Benchmark for BaH2 (Pnma)

Formation energy
- calculated, DFT (LDA): -0.652 eV/atom
- calculated, DFT-PBE: -0.511 eV/atom
- calculated, DFT-PBEsol: -0.545 eV/atom
- calculated, optB88-vdW: -0.637 eV/atom
- calculated, revPBE+D3: -0.567 eV/atom
- calculated, DFT-HSE06: -0.582 eV/atom
- calculated, DFT-r2SCAN: -0.637 eV/atom
- calculated, rev-vdW-DF2: -0.59 eV/atom
- calculated, PBE0: -0.605 eV/atom
- calculated, BEEF-vdW: -0.549 eV/atom
- calculated, optB86b-vdW: -0.606 eV/atom
- calculated, HSE06+D3: -0.664 eV/atom
- calculated, r²SCANh: -0.657 eV/atom
- calculated, BEEF-vdW, with its ensemble's spread: -0.549 eV/atom
- experiment: -178.7 kJ/mol, or -0.6174 eV/atom (formation enthalpy, 298 K, standard enthalpy quoted from the National Bureau of Standards tables)
- experiment: -171.2 kJ/mol, or -0.5915 eV/atom (formation enthalpy, 298 K)

Volume
- calculated, PET-OMat-S+D3(BJ) (machine-learned potential): 18.09 Å³/atom
- calculated, DFT-r2SCAN: 18.5 Å³/atom
- calculated, vdW-DF-cx: 17.8 Å³/atom
- calculated, r²SCAN+rVV10: 18.15 Å³/atom
- calculated, r²SCANh: 18.51 Å³/atom
- calculated, DFT-PBE: 18.54 Å³/atom
- calculated, PBE0: 18.44 Å³/atom
- calculated, vdW-DF3-opt2: 17.96 Å³/atom
- calculated, DFT-HSE06: 18.45 Å³/atom
- calculated, BLYP: 19.5 Å³/atom
- calculated, DFT-PBEsol: 17.56 Å³/atom
- calculated, HSEsol: 17.76 Å³/atom
- calculated, MACE-MPA-0+D3(BJ) (machine-learned potential): 17.61 Å³/atom
- calculated, DFT (LDA): 16.93 Å³/atom
- experiment: 18.54 Å³/atom (diffraction)

Density
- calculated, DFT-PBEsol: 4.398 g/cm³
- calculated, r²SCAN+rVV10: 4.25 g/cm³
- calculated, DFT-r2SCAN: 4.17 g/cm³
- calculated, optB86b-vdW: 4.28 g/cm³
- calculated, DFT-PBE: 4.161 g/cm³
- experiment: 4.15 g/cm³ (distorted PbCl2 type)
- experiment: 4.16 g/cm³

Entropy at 300 K
- calculated, PET-OMAD-S (machine-learned potential): 58.74 J/(K mol BaH2)
- calculated, DFT-r2SCAN: 57.39 J/(K mol BaH2)
- calculated, DFT-PBEsol: 57.6 J/(K mol BaH2)
- experiment: 63 J/(mol K) (standard entropy, orthorhombic)

Heat capacity at 300 K
- calculated, DFT-r2SCAN: 46.23 J/(K mol BaH2)
- calculated, DFT-PBEsol: 46.14 J/(K mol BaH2)
- calculated, PET-OMAD-S (machine-learned potential): 47.07 J/(K mol BaH2)
- experiment: 46 J/(mol K) (heat capacity, 298 K)